First-principles data

r2SCAN run on CuAl (space group Pmma) finished: nearest neighbours (Cu–Al) = 2.56 Å
HSE06 run on CsNaMgO2 (space group C2/c) finished: theoretical band gap = 4.7 eV
r2SCAN run on Y2Ir2Cu (space group Immm) (remark: metallic, and in good metals electrons carry most of the heat) finished: electronic thermal conductivity by Wiedemann Franz at 300 K = 21 W/(m K), bulk over shear modulus = 3.18, longitudinal sound speed = 4.18 km/s, transverse sound speed = 1.97 km/s, mean sound speed = 2.22 km/s, Debye temperature = 245 K, minimum lattice thermal conductivity = 0.62 W/(m K)
r2SCAN run on Hf3CSb (space group Cmcm) finished: states at the Fermi level = 0.40 per eV per atom
r2SCAN+U run on Rb2TlUCl8 (space group P2/m) finished: electron mass (at 2° from [101]) = 15 m_e, electron mass (along b) = 50 m_e
r2SCAN run on Zr2V2B3 (space group C2/m), +2% biaxial strain in the (010) plane, other dimensions held finished: mean distance to the nearest neighbour = 2.208 Å, shortest distance from V to its first shell of neighbours = 2.124 Å, longest distance from V to its first shell of neighbours = 2.143 Å
r2SCAN run on ZrCuAl (space group P-62m) finished: absorption of a small sphere in water (400 to 700 nm) = 15 μm²/μm³, absorption of a small sphere in water (700 to 1350 nm) = 4.4 μm²/μm³
HSE06 run on PbMgI4 (space group C2/m) finished: theoretical band gap = 3.2 eV
r2SCAN run on Nb6P2N (space group C2/m) finished: unscreened plasma energy of free electrons = 4.11 eV, least unscreened plasma energy over polarisations = 3.86 eV, lowest plasmon = 20.74 eV, sunlight absorbed by an opaque piece = 40 %, daylight through a 10 nm film = 18 %, width of hyperbolic range = 0.00 eV
r2SCAN+U run on Ag4NiF7 (space group P-1) finished: largest spin moment within a sphere = 1.73 μB
r2SCAN run on HfTiBi (space group Pnma) finished: magnetic moment = 0.0 μB per atom
BLYP run on RhCo3 (space group Pm-3m), (311) surface, 4.3 Å film finished: density of states within about 0.2 eV of the Fermi level = 1.266 states/eV per atom, spin polarisation near the Fermi level = -63.63 %, largest spin moment on one atom = 1.927 μB
r2SCAN run on epsilon-Ag3Sn, As as a dilute alloying solute (remark: it replaces Sn; with a chemical potential of 0.0 eV for the replaced atom) finished: heat of solution from its element = 0.31 eV
r2SCAN run on LaAg2In3 (space group Immm) finished: field gradient Vzz (La) = 6.32 ×10²¹ V/m², field gradient's asymmetry (La) = 0.33, quadrupole coupling size (La) = 31.5 MHz, highest NQR line (La) = 6.67 MHz
r2SCAN+rVV10 run on amorphous B67Si33 oxynitride with 50% N (remark: a learned potential made the glass) finished: harmonic heat capacity (500 K) = 1.14 J/(g K), harmonic heat capacity (600 K) = 1.24 J/(g K)
r2SCAN run on Nb3Te2 (space group P2_1/m) finished: wavelength (dip in reflectance) = 410 nm, reflectance (dip in reflectance) = 45 %
r2SCAN run on YMn2Ge2 (space group I4/mmm) finished: magnetisation = 0.00 T, size of the spin polarisation at Fermi level = 0.00 %
r2SCAN with HSE06 band edges run on strontium pentafluoroaluminate (SrAlF5) (space group P2_1/c), Sr interstitial (Sr_i) (remark: further charges may be stable) finished: zero phonon line (hole capture at charge +1) = 8.39 eV, relaxation energy (hole capture at charge +1) = 1.11 eV, mean phonon energy (hole capture at charge +1) = 52 meV, lower bound on the Huang Rhys factor (hole capture at charge +1) = 21.5, emission peak if radiative (hole capture at charge +1) = 7.28 eV
r2SCAN run on Ta3Ti2VC6 (space group P-1), substitutional Hf impurity at the Ta site (Hf_Ta) (site 2 of 2), 1 out of 6 finished: density of states within about 0.4 eV of the Fermi level = 0.336 states/eV per atom
r2SCAN+rVV10 shifted to the HSE06 gap run on BaSrCdAsP (space group Cmc2_1) finished: refractive index at 589 nm (along a) = 3.63, refractive index at 589 nm (along b) = 3.72, refractive index at 589 nm (along c) = 3.35
MACE-MPA-0 (machine-learned potential) run on strontium metaniobate (SrNb2O6) (space group Pbam) finished: volume = 14 Å³ per atom; vs experiment: SrNb2O6 (P21/c): volume 13.18 Å³/atom (diffraction)
r2SCAN+rVV10 run on BaSrMnSe3 (space group Pnma), at 300 K finished: lattice thermal conductivity within one 100 nm grain (a) = 0.87 W/(m K), lattice thermal conductivity within one 100 nm grain (b) = 1.9 W/(m K), lattice thermal conductivity within one 100 nm grain (c) = 0.86 W/(m K)
r2SCAN run on BaSn3O4 (space group P-62c) finished: density = 5.92 g/cm³, energy above competing phases = 29 meV/atom, cohesive energy = 4.72 eV/atom
r2SCAN run on NiGa (space group P6/mmm) finished: mean Bader charge (Ni) = -0.36 e, mean Bader charge (Ga) = 0.36 e
HSE06 run on La4AlPt3Ge4 (space group C2) finished: formation energy = -1.1 eV per atom
r2SCAN and r2SCAN+rVV10 run on HfZrSeS5 (space group Pm) (remark: signs depend on the cell's orientation) finished: ions' part of the Pockels coefficient (r11) = 1.51 pm/V, ions' part of the Pockels coefficient (r33) = 0.63 pm/V, ions' part of the Pockels coefficient (r21) = 0.34 pm/V, ions' part of the Pockels coefficient (r62) = 0.32 pm/V, ions' part of the Pockels coefficient (r51) = 0.06 pm/V, ions' part of the Pockels coefficient (r13) = -0.25 pm/V
r2SCAN+U run on CaV4O9 (space group P4/n) finished: bulk modulus = 65 GPa
LDA run on In4Te2SeS (space group R3m), +1.5% biaxial strain in the (0001) plane finished: theoretical band gap = 0.0 eV
r2SCAN with HSE06 band edges run on Li2MgSi (space group P-43m), interstitial Mg (remark: further charges may be stable) finished: transition level above valence band (+2/+1) = 0.42 eV, transition level below conduction band (+2/+1) = 0.07 eV, transition level above valence band (+1/0) = 0.48 eV, transition level below conduction band (+1/0) = 0.02 eV
r2SCAN run on Li2PdTeO6 (space group R3) finished: field gradient Vzz (Te) = 5.05 ×10²¹ V/m², field gradient's asymmetry (Te) = 0.00
r2SCAN+U run on lithium cobalt(II) phosphate (LiCoPO4) (space group C2/c) finished: energy above hull = 0.0 meV/atom, density = 3.89 g/cm³
PBEsol run on Sr2AlNbO6 (space group Fm-3m), +1.5% uniaxial strain along [111] finished: static dielectric constant = 30; vs experiment: unstrained Sr2AlNbO6 (Fm-3m): static permittivity 19 (ceramic, at 8.3 GHz, sintered in oxygen)